Computed values

Crystal  Space group  System  Functional  Result  observed
rock-salt CaSe  Fm-3m  -  PET-OMat-S (machine-learned potential)  average κ_L at 300 K 13.05 W m-1 K-1; average κ_L at 300 K (isotopically pure) 14.17 W m-1 K-1  -
HgTe  F-43m  -  PET-MAD-S 1.6+D3(BJ) (machine-learned potential)  average κ_L at 300 K 1.244 W m-1 K-1; average κ_L at 300 K (isotopically pure) 1.247 W m-1 K-1  thermal conductivity 0.02 W/(cm K)
ordered Hg0.75Cd0.25Te  P-43m  -  PET-MAD-S 1.6 (machine-learned potential)  average κ_L at 300 K 1.021 W m-1 K-1; average κ_L at 300 K (isotopically pure) 1.023 W m-1 K-1  -
Mg5ZnO6  P4/mmm  under 4.5 GPa pressure  r2SCAN  average κ_L at 300 K 28.62 W m-1 K-1; lattice contribution to the thermal conductivity normal to the c axis at 300 K 33.17 W m-1 K-1; c-axis lattice thermal conductivity at 300 K 19.51 W m-1 K-1; average κ_L at 300 K (isotopically pure) 30.50 W m-1 K-1  -
BN  F-43m  -  r2SCAN  average κ_L at 300 K 818.0 W m-1 K-1; average κ_L at 300 K (isotopically pure) 1812 W m-1 K-1  thermal conductivity 760 W/(m K) (300 K)
ordered MgTe0.75Se0.25  P63mc  -  PBEsol  average κ_L at 300 K 5.619 W m-1 K-1; lattice contribution to the thermal conductivity normal to the c axis at 300 K 5.231 W m-1 K-1; c-axis lattice thermal conductivity at 300 K 6.393 W m-1 K-1; average κ_L at 300 K (isotopically pure) 5.767 W m-1 K-1  -
ordered GaSb0.75As0.25  R3m  -  PET-OMAD-S (machine-learned potential)  average κ_L at 300 K 15.96 W m-1 K-1; lattice contribution to the thermal conductivity normal to the c axis at 300 K 16.99 W m-1 K-1; average κ_L at 300 K (isotopically pure) 16.23 W m-1 K-1  GaSb0.75As0.25 (alloy, F-43m): thermal conductivity 0.058 W/(cm K) (ceramic, 300 K, total, hot pressed)